Simulation summary

r²SCAN+rVV10 gives CsCd5Cl11 [C2/m] a volume of 27.4 Å^3/atom.
r²SCAN-L gives CrB-type tungsten monoboride (+2.4% uniaxial strain parallel to [010]) a volume of 10.5 Å^3/atom. Measurements on unstrained WB (I41/amd) find a volume of 10.27 Å³/atom (diffraction).
RPBE gives spinel CuRh2S4 [Fd-3m] a volume of 17.6 Å^3/atom. When it is measured, the volume is 16.76 Å³/atom (diffraction).
r²SCAN+rVV10 gives NaAgReCl6 [P-31c] a volume of 23.4 Å^3/atom.
r2SCAN meta-GGA gives SiO2 [Pna21] a volume of 14.7 Å^3/atom. Experiment gives SiO2 (P3221) a volume of 12.58 Å³/atom (298 K, diffraction).
vdW-DF-C09 predicts that InAlAsSb [Pmm2] has a volume of 28.8 Å^3/atom.
r²SCAN+U predicts that Ca2TiF6 [P-3m1] has a volume of 12.8 Å^3/atom.
r²SCAN+U gives CoFe3Sb2(PO4)6 [R3] a volume of 13.1 Å^3/atom.
r²SCAN+rVV10 gives Cs2TlAcCl6 [P2_1/c] a volume of 37.5 Å^3/atom.
GGA-PBEsol gives WIr3Ni4 [I4/mmm] a volume of 12.5 Å^3/atom.
r2SCAN meta-GGA gives CsCl-type RuSi [Pm-3m] a volume of 12.4 Å^3/atom.
BEEF-vdW predicts that Pt3HgIn2 [P4/mmm] (remark: doubtful: it relaxed to a cell whose proportions differ from the given one's by over 8%) has a volume of 18.7 Å^3/atom.